First-principles data

According to r2SCAN, the (130) surface of Sc6GeS4 in Cmcm (ending in half a plane of ScGe over Sc) has a work function of 3.18 eV.
According to r2SCAN, WV6Y in I4/mmm, no. 139 has a density of 7.63 g/cm³, an energy above competing phases of 341 meV/atom, a cohesive energy of 4.70 eV/atom and a states at Fermi level of 1.12 per eV per atom.
According to r2SCAN, PtCa2As2 in C2/m, no. 12 has a plasma frequency of 2.25 eV, a rms Fermi velocity of 3.65 ×10⁵ m/s, a resistivity times mean free path of 41.7 ×10⁻¹⁶ Ω m², a lowest plasma frequency of 1.68 eV, a highest plasma frequency of 2.87 eV and a resistivity times mean free path along best axis of 34.9 ×10⁻¹⁶ Ω m².
According to PBEsol, Co6BSn2 in P-62m, no. 189 (cell parameters taken from Co6BGe2) has a net magnetic moment of 0.45 μB per atom.
At the r2SCAN level, Ga4Ce3Cl in I4/mcm, no. 140 shows a mean Bader charge (Ce) of 1.40 e, a mean Bader charge (Ga) of -0.83 e and a mean Bader charge (Cl) of -0.90 e.
At the r2SCAN level, Al on Ga's site next to interstitial F in InGaZnO4 in P2/m (an ordered alloy) (remark: Al_Ga–F_i can rearrange into a lower defect; F_i can rearrange into a lower defect) shows a binding energy (positive if they attract) (Al_Ga(0) + F_i(+2) → Al_Ga–F_i(+2)) of 0.12 eV, a binding energy (positive if they attract) (Al_Ga(0) + F_i(0) → Al_Ga–F_i(0)) of 0.18 eV and a binding energy (positive if they attract) (Al_Ga(0) + F_i(-1) → Al_Ga–F_i(-1)) of 0.13 eV.
Experimentally, InNbO4 (P2/c) has a volume of 11.96 Å³/atom (diffraction). According to r2SCANh, wolframite-type indium niobate has a volume of 12.0 Å³ per atom.
At the r2SCAN with spin–orbit coupling level, CoRu3 in P63/mmc shows a magnetic anisotropy constant of 0.12 MJ/m³ and a magnetic anisotropy energy of 0.040 meV per magnetic atom.